Within SevenNet-0 (machine-learned potential), a neutral Th-on-Rh antisite (ThRh) (next to 3 Ga and 6 Th) in Th-Rh-Ga compound ThRhGa in No. 157 (27-atom supercell, elemental reference states) is found to have a formation energy of 3.52 eV.

tantalum nickel germanide (TaNiGe) in No. 62 was studied in DFT-r2SCAN, where its density equals 12.37 g/cm³, its energy above competing phases equals -77 meV/atom, its cohesive energy equals 5.95 eV/atom and its states at Fermi level equals 0.45 per eV per atom.

Within DFT-r2SCAN, the Pd-Ag-Sn compound PdAgSn2 in No. 164 is found to have a lowest optical phonon at the zone centre (negative if imaginary) of 84.76 cm⁻¹.

Mg(HSO4)F in No. 9 was studied in r2SCAN+rVV10, where its formation energy equals -2.08 eV/atom.

A Mn dopant on a Sc site (MnSc) (site 1 of 3) in scandium indium nitride (Sc5InN6) in No. 65 (1 of 10 replaced) was studied in DFT-r2SCAN (remark: doubtful: the moment doesn't fit the electron count, so bands are partly filled on this k-mesh), where its net spin moment of the cell equals 3.853 μB and its largest spin moment on one atom equals 3.687 μB.

rock-salt RbCl in Fm-3m (at 1 GPa) was studied in PET-OMAD-S (machine-learned potential), where its bulk modulus equals 21 GPa. In experiments on RbCl (rock salt, Fm-3m) at ambient pressure, the bulk modulus is 16.3 GPa (298 K, adiabatic, from single-crystal elastic constants, ultrasonic pulse).

Within DFT-r2SCAN, lanthanum silver selenide (LaAgSe2) in No. 14 is found to have a density of 6.60 g/cm³, an energy above competing phases of -14 meV/atom and a cohesive energy of 4.50 eV/atom.

Within DFT-PBEsol, potassium iodide (KI) in No. 225 (at 2 GPa) is found to have a shear modulus (Hill average) of 7.61 GPa, a Young's modulus (Hill average) of 20.43 GPa, an elastic constant C11 of 53.68 GPa, an elastic constant C12 of 5.43 GPa and an elastic constant C44 of 2.59 GPa. When KI (Fm-3m) at ambient pressure is measured, the shear modulus is 6 GPa, the Young's modulus is 15 GPa (polycrystal, 298 K), the C11 is 26.7 GPa (adiabatic) and the C44 is 3.64 GPa (ultrasonic pulse technique). When KI (cubic, Fm-3m) at ambient pressure is measured, the C12 is 4.3 GPa (single crystal, 298 K).

the Zr-Ga compound ZrGa5 in No. 65 was studied in DFT-r2SCAN, where its formation energy equals -0.20 eV/atom.

Within r2SCAN+rVV10, L12 La3In in No. 221 is found to have a density of 6.90 g/cm³, an energy above competing phases of 5 meV/atom, a cohesive energy of 4.23 eV/atom and a states at Fermi level of 1.30 per eV per atom.

Li3NbS4 in P-43m was studied in r2SCAN+rVV10, where its volume equals 26.9 Å³/atom.

Within DFT-r2SCAN, scandium niobium gallium silicide (ScNb4GaSi3) in No. 4 is found to have a volume of 16.5 Å³/atom.

Within DFT-r2SCAN, ytterbium vanadate (YbVO4) in No. 63 is found to have a density of 5.53 g/cm³, an energy above competing phases of 60 meV/atom and a cohesive energy of 6.01 eV/atom.

elpasolite cesium sodium indium chloride was studied in r2SCAN+rVV10, where its formation energy equals -2.05 eV/atom.

Within DFT-r2SCAN, the Ti-Mn-Ga compound Ti4MnGa3 in No. 140 is found to have a formation energy of -0.48 eV/atom.

titanium tungsten silicide (Ti4WSi3) in No. 162 was studied in DFT-r2SCAN, where its shear modulus equals 102.6 GPa and its Young's modulus equals 257 GPa.

CdCN2 in R-3m was studied in DFT-r2SCAN, where its density-of-states mass of the electrons equals 0.697 mₑ, its electron mass in the lightest direction equals 0.67 mₑ, its electron mass in the heaviest direction equals 0.757 mₑ, its least vertical distance from the electrons' band to the next, near its edge equals 4.06 eV, its density-of-states mass of the holes equals 5.067 mₑ and its hole mass in the lightest direction equals 0.541 mₑ.

barium platinum germanide (BaPtGe3) in No. 107 was studied in DFT-PBE, where its formation energy equals -0.65 eV/atom.

beryllium carbonate (BeCO3) in No. 152 was studied in r2SCAN0, where its net magnetic moment equals 0.00 μB/atom.

Within DFT-PBEsol, the Ba-Pt-Bi compound BaPtBi in No. 187 (wavelength: 633, thickness: 10) is found to have a least plasma energy over polarisations of 2.44 eV, a ratio of the second-greatest to the greatest of the three principal plasma energies of 1, a reflectance at 633 nm of 53 %, a plasmonic quality −ε1/ε2 at 633 nm of 0.19, a lightness L* of 73 and a redness a* of 4.

Within PBE+D3(BJ), orthorhombic silicon(IV) sulfide (uniaxial strain ε = +2.4% along [100]) is found to have a shear modulus (Hill average) of 8.01 GPa, a Young's modulus (Hill average) of 20.75 GPa, an energy relative to the unstrained cell of 0.165 meV/atom, a uniaxial stress, positive in tension of 0.141 GPa and a Poisson's ratio (Hill average) of 0.295.

Within DFT-r2SCAN, YPt2Si2 in P4/nmm is found to have a formation energy of -1.17 eV/atom.

CaF2-type cobalt disilicide (uniaxial strain ε = -1% along [110]) was studied in GFN1-xTB (tight binding), where its volume equals 13.6 Å³/atom. Experiment gives unstrained CoSi2 (Fm-3m) a volume of 12.87 Å³/atom (diffraction).

Within DFT-PBEsol, c-boron nitride (-1.5% biaxial strain parallel to (001)) (remark: without LO-TO splitting) is found to have a highest zone-center phonon frequency of 1082 cm-1. Measurements on unstrained BN (zinc blende (cubic), F-43m) find a highest zone-centre phonon of 1056 cm⁻¹ (Raman scattering).

Within VASP (PBEsol), ZnTe with 10% CdTe, doped with 10^17.9 cm⁻³ P, grown at 950 °C with anion share 0.48 and 10^−1 bar of hydrogen, annealed at 400 °C is found to have a log10 of the holes per cm³ of 18.70, an acceptor level of 0.0452 eV, a log10 of the compensating charge per cm³ of 13.47 and a supersaturation of -0.814 eV.

Within DFT (LDA), the Zr-Ir compound Zr2Ir in No. 140 is found to have a volume of 19.3 Å³/atom.

matlockite-type CaFCl (-1.5% biaxial strain parallel to (001)) was studied in HSE06@PBE, where its computed smallest direct gap equals 7.337 eV.

lithium nickel bromide (LiNiBr3) in No. 161 was studied in r2SCAN+U+rVV10, where its largest altermagnetic splitting equals 0.17 eV and its lead of the best altermagnetic order over the best other equals 15.9 meV per magnetic atom.

Within MACE-MPA-0 (machine-learned potential), calcium boride (CaB6) in No. 221 is found to have a formation energy of -0.42 eV/atom. In the lab, CaB6 (Pm-3m) shows a formation enthalpy of -28.6 kcal/mol (298 K).

CrRuSbO6 in No. 102 (double counting: following, kelvin: 1200) was studied in PBEsol+DMFT at 1200 K, paramagnetic, where its paramagnet's gap by DMFT equals 0.5 eV, its paramagnet's largest lasting local moment along one axis by DMFT equals 2.9 μB and its largest instantaneous local moment along one axis by DMFT equals 3.11 μB.

Within r2SCAN+D4, cinnabar-type mercuric selenide in No. 152 is found to have a density of 8.68 g/cm³ and an energy above competing phases of -157 meV/atom. In the lab, HgSe (cubic, F-43m) shows a density of 8.26 g/cm³.

CdSiN2 in No. 33 was studied in DFT-r2SCAN, where its density equals 5.90 g/cm³, its energy above competing phases equals 17 meV/atom and its cohesive energy equals 4.56 eV/atom.